First-principles data

| Compound | Space group | Case | Functional | Volume [Å³ per atom] | observed |
|---|---|---|---|---|---|
| TlAuVCl6 | P1 | - | r²SCAN+U+rVV10 | 26.4 | - |
| La2CoGa10 | I4/mmm | - | SOGGA | 18.2 | - |
| MgTaRh2 | Fm-3m | - | rev-vdW-DF2 | 15.5 | - |
| FeV2N3 | P-6m2 | - | PBEsol | 8.3 | - |
| Pd7Cu4Au | P-3m1 | - | r²SCAN | 14.2 | - |
| Pb5SSe2Te2 | I4mm | - | r²SCAN+SOC | 31.6 | - |
| Rb6AmO6 | R-3 | - | r²SCAN | 21.5 | - |
| Na4Sn2Si3O12 | R-3c | - | r²SCAN | 12.3 | - |
| ordered NiGa0.5Al1.5 | P-4m2 | - | r²SCAN | 14.9 | - |
| palladium monotelluride | R-3m | - | r²SCAN+rVV10 | 22.6 | PdTe (P63/mmc): volume 21.17 Å³/atom (diffraction) |
| TaNbSn | I4mm | - | PET-OMat-S (machine-learned potential) | 19.3 | - |
| Mn2GeSe4 | I-42m | - | PBEsol | 23.9 | Mn2GeSe4 (Pnma): volume 23.35 Å³/atom (diffraction) |
| Ti2Mo | I4/mmm | - | r²SCAN | 16.5 | - |
| BaNb2Co2As4 | P-3m1 | - | r²SCAN | 20.2 | - |
| Fe6Al2O | Fm-3m | ↑↑ spin arrangement | SOGGA | 10.6 | - |
| Mo3SSe3Te2 | Cm | - | rev-vdW-DF2 | 22.0 | - |
| cubic tungsten carbide | - | - | MS1 | 10.3 | WC (P-6m2): volume 10.38 Å³/atom (diffraction) |
| Cd3In2Se6 | R3 | - | r²SCAN+rVV10 | 28.8 | - |
| CsLiCdS2 | P3m1 | - | TPSSh | 26.3 | - |
| Y2IrAl3 | P6_3/mmc | - | r²SCAN | 19.1 | - |
| HfNbC | Fmmm | - | r²SCAN | 13.8 | - |
| SrNpHfO6 | P-31c | - | r²SCAN+U | 15.6 | - |
| InTi4O4 | C2/m | - | r²SCAN | 11.5 | - |
| CaBiTaO5 | Pbca | - | r²SCAN | 14.3 | - |